Calculated properties

compound	space group	case	method	volume per atom [Å3/atom]	observed
InZn₂AgTe₄	I4̄, No. 82	-	hybrid DFT (HSE06)	31	-
Sn₂Os₃Nb₂	R3m, No. 160	-	hybrid DFT (HSE06)	18	-
Ta₂ZrO₇	R3̄m, No. 166	-	r²SCAN+rVV10	11	-
Ni2AuAgIn2	Amm2	-	DFT (r2SCAN)	18	-
Sc₄As₃S	Cmmm, No. 65	+1% equibiaxial strain in (001)	DFT (r2SCAN)	20	-
Co₂ZrSb	P6₃/mmc, No. 194	-	DFT (r2SCAN)	15	-
VNb₂O₅	Cc, No. 9	-	r²SCAN+U	11	-
In₄AgAuNi₂	P2/m, No. 10	-	DFT (PBEsol)	19	-
TaRhCu4	F-43m	-	DFT (r2SCAN)	13	-
CrTaB₂	Amm2, No. 38	-	DFT (PBEsol)	10	-
PtCaGeSi₂	I4mm, No. 107	-	PET-OMat-S (machine-learned potential)	19	-
Sc3S2	R-3m	-	DFT (r2SCAN)	20	-
Pt₈Mn₂Ti	C2/m, No. 12	-	DFT (r2SCAN)	15	-
BaPtPb3	I4mm	-	optB88-vdW	32	-
ZnNa₂GeS₄	I4̄, No. 82	-	DFT (r2SCAN)	23	-
MnP-type PdGe	Pnma	-	DFT (PBEsol)	16	volume = 15.75 Å³/atom (diffraction)
Hg4InSbSe4	R3m	-	r²SCAN+rVV10	30	-
C₄H₁₀N₂O₂	Pnma, No. 62	-0.8% equibiaxial strain in (100)	r²SCAN+D3(BJ)	9	unstrained C4H10N2O2 (Pnma): volume = 10.03 Å³/atom (293 K, diffraction)
In₅Mg₃Au₄	P4̄3m, No. 215	-	OFR2	22	-
ZrO₆S	Pnma, No. 62	-	DFT (r2SCAN)	14	-
CuV₇	I4/mmm, No. 139	-	OFR2	13	-
hexagonal La2O2S	P-3m1	-3% uniaxial strain along [1-100]	DFT (r2SCAN)	20	unstrained La2O2S (P-3m1): volume = 19.70 Å³/atom (diffraction)
Zr2AuIn	P4/mmm	-	DFT (r2SCAN)	21	-
AlAuDy	Pnma, No. 62	-	DFT (r2SCAN)	21	-
MgZnS2	I-42d	-	PBEsol+D3	20	-
MoSc₂O₆	I4̄2m, No. 121	-	hybrid DFT (HSE06)	12	-
Al₃In₄Sb₂As₅	R3m, No. 160	-1.6% equibiaxial strain in (101̄0)	DFT (r2SCAN)	27	-
Th3Ni2B2C3	I4/mmm	-	DFT (r2SCAN)	14	-
ZnCd₃STe₃	P3m1, No. 156	-	DFT (PBEsol)	30	-
InSiPo	R3̄m, No. 166	-	r²SCAN+rVV10	31	-
CoZrHf₂	Cmc2₁, No. 36	uniaxial strain ∥ [100]: -0.8%	DFT (r2SCAN)	19	-
CsYHgSe3	Cmcm	-	DFT (r2SCAN)	32	volume = 30.65 Å³/atom (153 K, diffraction)